r2SCAN+rVV10 predicts that Ba₃Ir (space group #65) has a volume of 48.7 Å³/atom.
r2SCAN gives La₂GaSi (space group #38) a volume of 27.1 Å³/atom.
r2SCAN gives CoNiGe (space group #194) a volume of 11.6 Å³/atom.
HSE06 gives Zr3N4 (space group Pnma) a volume of 12.3 Å³/atom. Measurements on Zr3N4 (I-43d) find a volume of 10.94 Å³/atom (diffraction).
r2SCAN+D3(BJ) gives SbAs₃Se₆ (space group #11) (+1.6% uniaxial strain along [100]) a volume of 25.6 Å³/atom.
LDA gives NbO-type tungsten mononitride (-1% biaxial strain in the (001) plane) a volume of 11.1 Å³/atom. Experiment gives unstrained WN (P-6m2) a volume of 10.23 Å³/atom (diffraction).
r2SCAN predicts that Sc₂NiAl (space group #123) has a volume of 17.5 Å³/atom.
PBEsol predicts that Hf2LiIn (space group P4/mmm) has a volume of 19.2 Å³/atom.